DFT results

GdPt2Sn (P6_3/mmc) by DFT (r2SCAN) (remark: the magnetic order is undecided) => magnetization M 1.80 μB per atom
cubic titanium(IV) carbide, +0.8% biaxial strain parallel to (001) by GFN1-xTB (tight binding) => strain energy 1.971 meV per atom, mean in-plane normal stress in the tension-positive convention 3.829 GPa
ScBC2 (Amm2) by DFT (r2SCAN) => E_form 0.00 eV per atom
BaHfTeSe2 (Pnma) by DFT (r2SCAN) => high-frequency relative permittivity 10.58
TiMoC (I-4m2) by PET-MAD-S 1.6 (machine-learned potential) => lowest optical-branch frequency at the BZ center (negative for an imaginary mode) 143.2 cm⁻¹
BaAlGeH (P3m1), +1% biaxial strain in the (0001) plane by DFT (r2SCAN) => electron band mass 0.43 m0
LaZn (Pm-3m) by DFT (LDA) => volume per atom 24.2 Å³ per atom; vs measured: volume = 26.37 Å³/atom (diffraction)
cubic strontium dichloride, pressure: 0.5 GPa by DFT-PBEsol => unit-cell edge length a 6.885 angstrom, crystal density 3.226 g/cm^3, average nearest-neighbor distance ⟨dNN⟩ 2.981 angstrom, shortest Sr–X distance (X in the first shell) 2.981 angstrom, largest Sr–ligand distance in the first coordination shell 2.981 angstrom, change in cell volume -1.258 %; vs measured: SrCl2 (C1 (fluorite or antifluorite type), Fm-3m) at ambient pressure: a = 6.98 Å; SrCl2 (fluorite, Fm-3m) at ambient pressure: density = 3.052 g/cm³ (300 K, X-ray density)
B2 MgAg (Pm-3m), at 10 GPa by DFT (r2SCAN) => density of electronic states g(E) within roughly 0.2 eV on either side of the Fermi level 0.247 states/eV per atom, ⟨vF⟩ 13.51 10⁵ m/s
tin(II) tungstate (Cc), gap: G0W0 by the Bethe-Salpeter equation (on r2SCAN's bands) => Bethe-Salpeter binding energy Eb of the first singlet exciton 0.192 eV, E(first non-dark singlet) − E(S1) 159 meV, exciton singlet–triplet splitting 6.6 meV
LiNiInSn (F-43m) by DFT (r2SCAN) => crystal density 7.50 g/cm^3, cohesive energy (E_coh) 3.16 eV per atom, DOS(EF) 0.29 per eV per atom
In3AsSe2Br2 (Imm2) by r2SCAN+rVV10 => E_form -0.68 eV per atom